## natisite-type Li2TiGeO5
r2SCAN+rVV10 results
density ρ: 3.73 g cm⁻³
formation energy ΔE_cp relative to the most competing phases: 16 meV per atom
cohesion energy: 5.51 eV atom⁻¹

## fluoroperovskite CsCaF3
hybrid DFT (HSE06) results
computed E_g^dir: 9.25 eV

## CuMg4Ni2O8 (P-1)
DFT (r2SCAN) results
maximum local magnetic moment: 1.64 Bohr magnetons
volume magnetization μ_0M: 0.00 T
energy change from FM to the most stable non-FM ordering: -8 meV per magnetic atom

## KFeCl4 (P21/c), chlorine-site sulfur (site 2 of 4), 1 in 16
DFT (PBEsol) results
energy of substitution: 2.19 eV

## NbTcB (P-62m)
DFT (r2SCAN) results
net magnetization: 0.00 Bohr magnetons per atom

## alpha-Ta, at 8 GPa
DFT (PBE) results
atomic volume: 17.6 A^3/atom
measured: Ta (Im-3m) at ambient pressure: volume 18.06 Å³/atom (diffraction)

## cubic BN, doped with 10^19.3 cm⁻³ Be, grown at 1700 °C with anion share 1
r2SCAN results
remark: in holes, at the solubility limit
common logarithm of the doping limit per cubic centimetre: 19.56

## GaTeBr3Cl4 (P3)
r2SCAN+D4 results
enthalpy of formation: -0.87 eV atom⁻¹

## InGa2P2As (P3m1)
GW (G₀W₀@PBE) results
computed electronic band gap: 1.13 eV

## CsLiIn (I-42m)
DFT (r2SCAN) results
density ρ: 3.80 g cm⁻³
formation energy ΔE_cp relative to the most competing phases: 105 meV per atom
cohesion energy: 1.71 eV atom⁻¹

## ScPb2BiO6 (P4/mmm)
DFT (PBEsol) results
atomic volume: 14.1 A^3/atom

## LuTiGe (I4/mmm), no spin
DFT (r2SCAN) results
density ρ: 8.22 g cm⁻³
cohesion energy: 5.02 eV atom⁻¹
DOS at the Fermi level: 1.155 per eV per atom

## B3N2P (I-4m2), -1% biaxial strain in the (100) plane
HSE06@PBE results
computed electronic band gap: 2.11 eV

## rock-salt BaTe, -1% biaxial strain in the (001) plane
revPBE results
computed lowest direct bandgap: 1.867 eV

## ZnGaSiAs3 (Cm)
r2SCAN+rVV10 results
highest hole effective mass in any crystal direction: 14.15 mₑ
energy separation between the highest and second-highest valence bands at the VBM k-point: 0.36 eV
minimum CB to CB+1 separation ΔE_min around the CBM: 0.90 eV
smallest energy separation to the next band among states near the valence band maximum: 0.29 eV
energy separation between the CBM and the opposite-spin conduction band edge: 0.00 eV
energy separation between the VBM and the opposite-spin valence band edge: 0.00 eV

## Mn3PtB2 (Amm2), no spin
DFT (r2SCAN) results
atomic volume: 10.1 A^3/atom

## O3-CoO2
r2SCAN+U+rVV10 results
atomic volume: 9.9 A^3/atom
measured: CoO2 (Cm): volume 10.12 Å³/atom (diffraction)

## RaPd2Ge (R-3m)
DFT (r2SCAN) results
density ρ: 8.70 g cm⁻³
cohesion energy: 4.00 eV atom⁻¹
DOS at the Fermi level: 0.605 per eV per atom

## MgThO3 (Pnma), no spin
r2SCAN+U results
density ρ: 8.21 g cm⁻³

## BaSi(BO3)2 (R-3)
HSE06, of the electrons alone, at long wavelengths results
optical birefringence: 0.064
index of refraction: 1.706

## BiMnO3 (Pnma)
r2SCAN+U+rVV10 results
density ρ: 8.61 g cm⁻³
formation energy ΔE_cp relative to the most competing phases: 7 meV per atom
measured: BiMnO3 (perovskite): density 8.43 g/cm³ (from unit-cell volume)

## orthorhombic GeS (Pnma), 2D sheet, 3 layers
DFT-LDA results
cleavage energy: 0.59 J m⁻²

## CsGe2SiP3 (Pmc21)
DFT (r2SCAN) results
optical dielectric constant: 6.94

## Lu2O2S (P-3m1)
DFT (r2SCAN) results
atomic volume: 15.5 A^3/atom